{"compound": "Ge2Ga2Se5", "space_group": "#164", "method": "r2SCAN+rVV10", "near-Fermi-level density of states (DOS, window half-width ≈ 0.2 eV) [states/eV per atom]": 0.152}
{"compound": "BaSrIrNiO6", "space_group": "#216", "method": "vdW-DF-C09", "atomic volume [Å3/atom]": 12.4}
{"compound": "Ba2YGaTe5 (barium yttrium gallium telluride)", "space_group": "#36", "system": "interstitial H atom (H(i)), at the chemical potential limit most favorable to the defect", "method": "r2SCAN+rVV10 with HSE06 band edges", "remark": "further charges may be stable", "formation energy at the VBM for charge state +1 [eV]": 0.84, "formation energy at the VBM for charge state -1 [eV]": 2.82}
{"compound": "LaOs2Si2 (lanthanum osmium silicide)", "space_group": "#139", "method": "PBEsol with spin–orbit coupling", "electron-phonon coupling strength": 0.29, "percentage of the electron-phonon coupling constant λ from the three lowest branches [%]": 33, "Tc [K]": 0.00, "Tc (anisotropic) [K]": 0.00, "electronic heat capacity coefficient renormalised by electron-phonon coupling [mJ/(K² mol of formula units)]": 7.3, "density of states at the Fermi level for both spins [per eV per atom]": 0.48}
{"compound": "RhRuSe4 (rhodium ruthenium selenide)", "space_group": "#14", "method": "r²SCAN", "electronic density of states at the Fermi level N(EF) [per eV per atom]": 0.55}
{"compound": "SnV2Br6 (tin vanadium bromide)", "space_group": "#12", "method": "r2SCAN+U+rVV10", "energy above hull (E_hull) [meV per atom]": 42, "volumetric mass density [g/cm^3]": 4.49, "formation energy with SOC [eV atom⁻¹]": -1.035}
{"compound": "BaSrCdB2O6", "space_group": "Cm", "method": "SCAN+rVV10", "E_mix (ref. Ba2CdB2O6 and Sr2CdB2O6, both C2/m) [meV per atom]": 8.567}
{"compound": "P63/mmc Ti2AlC(0001) on Fm-3m Cu(111)", "method": "r2SCAN+rVV10", "work of separation (WoS) [J m-2]": 4.25, "shortest nearest-neighbour distance across the interface [angstrom]": 2.45, "contact potential difference (CPD) [eV]": -0.119}
{"compound": "Pd4GeSi", "space_group": "P4/mmm", "method": "HSE", "atomic volume [Å3/atom]": 15.8}
{"compound": "Tl", "space_group": "P63/mmc", "experiment": "C33 52.8 GPa (hexagonal, single crystal, 298 K, adiabatic), C44 7.26 GPa (single crystal, 300 K, ultrasonic pulse-echo), C66 2.7 GPa (hcp, 300 K)", "method": "r²SCAN", "elastic stiffness constant C33 [GPa]": 52.3, "elastic stiffness constant C44 [GPa]": 7.6, "elastic stiffness constant C66 [GPa]": 3.3}
{"compound": "MnPSe3", "space_group": "R-3", "system": "at 300 K", "experiment": "thermal conductivity 7 W/(m K) (single crystal, in the basal plane, 295 K, steady-state heater and two thermocouples)", "method": "r2SCAN+rVV10", "κ_lat (a axis) [W/m-K]": 4.1, "lattice contribution to the b-axis thermal conductivity [W/m-K]": 4.1, "c-axis phonon thermal conductivity kph [W/m-K]": 0.94}
{"compound": "C12H8MnN2O4", "space_group": "#15", "method": "r2SCAN+rVV10", "electric field gradient Vzz at N [×10²¹ V/m²]": -7.73, "nitrogen electric field gradient (EFG) asymmetry parameter": 0.25, "magnitude of the N quadrupole coupling constant [MHz]": 3.82, "highest N NQR frequency [MHz]": 3.11, "electric field gradient Vzz at Mn [×10²¹ V/m²]": 1.35, "manganese electric field gradient (EFG) asymmetry parameter": 0.47}
{"compound": "Li2CaIrCl8", "space_group": "P-1", "method": "r2SCAN+rVV10", "energy above hull (E_hull) [meV per atom]": 43, "cohesive energy (E_coh) [eV atom⁻¹]": 3.61, "volumetric mass density [g/cm^3]": 3.19, "formation energy with SOC [eV atom⁻¹]": -1.661, "cohesive energy with SOC [eV atom⁻¹]": 3.54}
{"compound": "TiW5 intermetallic", "space_group": "#164", "method": "r²SCAN", "near-Fermi-level density of states (DOS, window half-width ≈ 0.2 eV) [states/eV per atom]": 0.501, "free-carrier plasma energy averaged over all directions [eV]": 6.171, "intraband plasma frequency ωp (E ∥ ab) [eV]": 6.320, "Drude plasma energy ħω_p along the c axis [eV]": 5.861, "bulk resistivity × MFP, directional mean [10⁻¹⁶ Ω m²]": 10.01, "in-plane ρ0 × λ (⊥ c) [10⁻¹⁶ Ω m²]": 9.727}
{"compound": "CuGaS2(110) (I-42d)/Si3Ge(112) (P-4m2) [diamond structure (110)] stack", "method": "r2SCAN+rVV10", "remark": "not checked against measurements", "valence band step from Si3Ge to CuGaS2 [eV]": -0.46}
{"compound": "PtPdNiGa intermetallic", "space_group": "#47", "method": "OFR2", "total magnetic moment per atom [μB/atom]": 0.18}
{"compound": "Ca2SnTe3", "space_group": "Immm", "method": "r2SCAN with spin–orbit coupling", "remark": "The undoped crystal's own electrons and holes change the coefficient by 10 μV/K or more up to 10¹⁸ per cm³ at 900 K, and the second set's often at heavier doping and lower temperature too. Those values hang on the gap, and on giving electrons and holes the same relaxation time. r2SCAN usually makes a gap too narrow. HSE06 gives these bands a gap of 1.51 eV", "σa/τ (undoped, 600 K) [×10¹⁸ per Ω m s]": 9.7e-06, "σa/τ (undoped, 900 K) [×10¹⁸ per Ω m s]": 0.00092, "undoped electrical conductivity over relaxation time along the b axis at 600 K [×10¹⁸ per Ω m s]": 0.00044, "undoped electrical conductivity over relaxation time along the b axis at 900 K [×10¹⁸ per Ω m s]": 0.047, "relaxation-time-normalized electrical conductivity of the undoped crystal parallel to the c axis at 600 K [×10¹⁸ per Ω m s]": 7.7e-06, "relaxation-time-normalized electrical conductivity of the undoped crystal parallel to the c axis at 900 K [×10¹⁸ per Ω m s]": 0.00072}
{"compound": "BaWN3 (barium tungsten nitride)", "space_group": "#12", "method": "r²SCAN", "a [angstrom]": 13.84, "b [angstrom]": 3.896, "length of lattice vector c [angstrom]": 6.498}
{"compound": "PoTeSe4", "space_group": "#5", "method": "optPBE-vdW", "atomic volume [Å3/atom]": 30.1}
{"compound": "ScSb3Se4Te2", "space_group": "#8", "system": "-2% uniaxial strain parallel to [010]", "method": "rev-vdW-DF2", "electron effective mass m* [m₀]": 0.28}
{"compound": "CaPd2Sb2 (calcium palladium antimonide)", "space_group": "#129", "method": "HSE", "calculated energy gap [eV]": 0.00}
{"compound": "Y2TeSe2", "space_group": "Pnma", "method": "r2SCAN+rVV10", "ΔEf [eV atom⁻¹]": -1.98}
{"compound": "ZrSnGe2O7", "space_group": "#5", "method": "r²SCAN", "remark": "signs depend on the cell's orientation", "d22 (SHG) [pm/V]": 7.00, "d23 (SHG) [pm/V]": 1.50, "d16 (SHG) [pm/V]": -1.48, "d14 (SHG) [pm/V]": -1.00}
{"compound": "Rb2Hg2Te2Se", "space_group": "#12", "method": "r2SCAN+rVV10", "conduction-band density-of-states effective mass [m₀]": 0.66, "conduction band effective density of states Nc at 300 K [cm^-3]": 1.3e+19, "gap to the next-higher conduction band [eV]": 1.54, "hole eff. mass [m₀]": 0.78, "density of states effective mass of holes [m₀]": 1.7, "effective density of states for holes at T = 300 K [cm^-3]": 5.4e+19}